Computed values

Crystal, Space group, System, Method, Remark, Result, expt.
Mn3Ni9Ga3Al, Pm-3m, -, r2SCAN meta-GGA, -, occupation n_4p per Ga atom 2.8; band center ε_4p − E_F of occupied Ga states -4.19 eV; occupation n_3p per Al atom 2.8; band center ε_3p − E_F of occupied Al states -3.95 eV, -
Fe₉Co₇, "Pm3̄m, No. 221", -, r2SCAN meta-GGA, -, imaginary dielectric function ε_2 (interband only) at 3 eV 18; imaginary dielectric function ε_2 (interband only) at 5 eV 4.9, -
Mg₂ZrIr₂, "Cmmm, No. 65", -, r2SCAN meta-GGA, -, density of states at the Fermi energy including spin-orbit interaction 0.31 per eV per atom; cohesive energy including spin-orbit coupling 4.92 eV atom⁻¹, -
zeta-V₂O₅, -, mobile electrons, r²SCAN with spin–orbit coupling, -, largest ratio of power factor to scattering time at room temperature 8.5 ×10¹⁰ W/(m K² s); largest ratio of power factor to scattering time at 600 K 13 ×10¹⁰ W/(m K² s); largest ratio of power factor to scattering time at 900 K 17 ×10¹⁰ W/(m K² s), -
CaCu₂P, "I4̄m2, No. 119", -, DFT (PBEsol), -, "lowest zone-centre optic mode frequency (negative when imaginary) 99.89 cm-1; ρ_ab (phonon-limited, 300 K) 73.16 μΩ·cm; phonon contribution to the c-axis resistivity at room temperature 54.27 μΩ·cm; electron-phonon interaction constant lambda 0.745; electron mean free path at room temperature 3.210 nm", -
CaSi(BO3)2, R-3, Al on Si's site, r²SCAN with HSE06 band edges, -, "E_ZPL (electron capture, initial charge 0) 6.09 eV; Franck–Condon relaxation energy on electron trapping by the 0 charge state 1.40 eV; ⟨ħω⟩ (e⁻ capture, initial q = 0) 96 meV; HR factor S, lower limit (e⁻ capture, charge state 0) 14.6; classical barrier for nonradiative electron capture in the 0 charge state 3.93 eV; E_em (radiative e⁻ capture, initial charge 0) 4.69 eV", -
Mg₇Al₃, "C2/m, No. 12", -, r2SCAN meta-GGA, -, occupation n_3p per Al atom 3.3; band center ε_3p − E_F of occupied Al states -2.72 eV, -
La₂Ir₃Pd₄, "Fmmm, No. 69", -, r²SCAN-L, doubtful: it includes the strain energy of another functional's geometry, ΔH_f -0.57 eV atom⁻¹, -
Pt3Se2, R32, -, DFT (PBEsol), -, ΔH_f -0.09 eV atom⁻¹, -
NiTiO₃(101̄1)/NbBO₄(110), -, -, r²SCAN+rVV10 with HSE06 band edges, -, valence band step from NbBO₄ to NiTiO₃ 0.704 eV; conduction band step from NbBO₄ to NiTiO₃ 0.567 eV, -
In₂B, "C2, No. 5", -, DFT (PBEsol), -, ΔH_f 0.06 eV atom⁻¹, -
perovskite SmTiO₃, -, -, r²SCAN+U, 4f levels left out, E_above_hull 0.0 meV atom⁻¹; density ρ 6.79 g/cc; total magnetization excluding 4f moments 1 μB per formula unit, -
La₄N₂Se₃, "C2/c, No. 15", -, HSE06 hybrid DFT, -, calculated maximum gap around the Fermi energy 2.402 eV; calculated HOMO-LUMO energy gap ΔE_HL 2.402 eV, -
Re4Si7, Cm, -, HSEsol, -, calculated band gap E_g 0.35 eV, "ReSi1.75 (alloy, triclinic, P1): band gap 0.15 eV (298 K, indirect, optical measurements)"
CaV₂(PO₄)₃, "C2, No. 5", -, r²SCAN+U shifted to the HSE06 gap, -, calculated excess of the optical onset over the energy gap 0.02 eV; threshold energy for direct absorption of 10 per micrometer 1.76 eV; direct absorption coefficient at 589 nm 0.17 per μm; ideal solar conversion efficiency of a 0.5 micron thick PV cell without phonon-assisted absorption 19.8 %, -
Pb2Hf5N4, P-6m2, -, r2SCAN meta-GGA, -, ΔH_f -1.36 eV atom⁻¹, -
B19 MoIr, -, -, r²SCAN+DMFT at 600 K with a fixed double counting, -, share of the density of states projected onto magnetic ions at the poorer gap edge in dynamical mean-field theory (0 if there is no gap or a wide band sets it) 0.00 %, -
GaAl7As8, P3m1, -, r2SCAN meta-GGA, -, average volume per atom 22.9 Å³ per atom, -
Dy3AlC, Pm-3m, -, r2SCAN meta-GGA, -, imaginary dielectric function ε_2 (interband only) at 3 eV 15; imaginary dielectric function ε_2 (interband only) at 5 eV 6.2, -
Cs₂LiEuBr₆, "Fm3̄m, No. 225", -, r²SCAN+rVV10, -, DOS-weighted average of E − E_VBM over occupied Br 4p states -1.17 eV, -
Ti₄InC₂S, "P6̄m2, No. 187", -, r2SCAN meta-GGA, -, principal component of the electric field gradient at the sulfur site 2.49 ×10²¹ V/m²; sulfur electric field gradient (EFG) asymmetry parameter 0.00; size of the S NMR quadrupolar coupling C_Q 4.17 MHz; highest zero-field quadrupole resonance frequency of the S nuclei 2.09 MHz, -
KMg₂MoF₈, "C2/m, No. 12", -, r²SCAN+U, -, E_above_hull 91 meV atom⁻¹; density ρ 3.20 g/cc, -
Ba₃Si₂As₄, "C2/c, No. 15", at 300 kelvin, r²SCAN+rVV10, -, phonon thermal conductivity along the a axis 1.4 W/m-K; LTC along the b-axis 1.3 W/m-K; LTC along the c-axis 1.3 W/m-K, -
CsY(CO3)2, C2/c, -, r2SCAN meta-GGA, -, occupation n_2p per O atom 4.8; DOS-weighted average of E − E_VBM over occupied O 2p states -3.01 eV, -
Pt, Fm-3m, +0.75% biaxial strain in the (111) plane, r²SCAN+SOC, -, calculated band gap E_g 0.00 eV, "unstrained Pt (Fm-3m): band gap 0 eV (a metal, no gap)"
RbScAu₂Sb₂, "P3̄m1, No. 164", -, r²SCAN+rVV10, -, size of the Sc NMR quadrupolar coupling C_Q 7.11 MHz; highest zero-field quadrupole resonance frequency of the Sc nuclei 1.52 MHz; principal component of the electric field gradient at the antimony site -15.6 ×10²¹ V/m²; antimony electric field gradient (EFG) asymmetry parameter 0.00; size of the Sb NMR quadrupolar coupling C_Q 204 MHz; highest zero-field quadrupole resonance frequency of the Sb nuclei 61.3 MHz, -
Ta₄Ge, "P2₁/m, No. 11", -, r2SCAN meta-GGA, -, average volume per atom 17.4 Å³ per atom, -
2H-MoS₂, "P6₃/mmc, No. 194", at 600 kelvin, r²SCAN+rVV10, -, "median phonon group velocity (heat-carrying modes, minimum-κ direction) 1.3 km s⁻¹; median heat-carrier lifetime in the least thermally conductive direction 22 ps", -
Fe₂Co₇, "P3̄1m, No. 162", -, PBEsol+DMFT, -, max. long-lived d moment (PM state) 1.451 Bohr magnetons; maximum instantaneous local moment of a d shell 2.237 Bohr magnetons; quasiparticle mass enhancement 2.285, -
PdSe₂, "Pa3̄, No. 205", -, AM05, doubtful: it includes the strain energy of another functional's geometry, ΔH_f -0.27 eV atom⁻¹, -
TaPtS₂Se₂, "Cm, No. 8", "freestanding sheet, 4-layer-thick film", HSE12s, -, electronic DOS in a window of about ±0.2 eV centered on the Fermi energy 0.501 states/eV per atom, -
C₁₀H₈Er₂N₄O₁₄S, "C2/c, No. 15", -, r²SCAN+rVV10 shifted to the HSE06 gap, 4f levels left out, threshold energy for direct absorption of 1 per micrometer 4.65 eV; calculated excess of the optical onset over the energy gap 0.01 eV; threshold energy for direct absorption of 10 per micrometer 4.72 eV; direct absorption coefficient at 589 nm 0.00 per μm; ideal solar conversion efficiency of a 0.5 micron thick PV cell without phonon-assisted absorption 0.0 %, -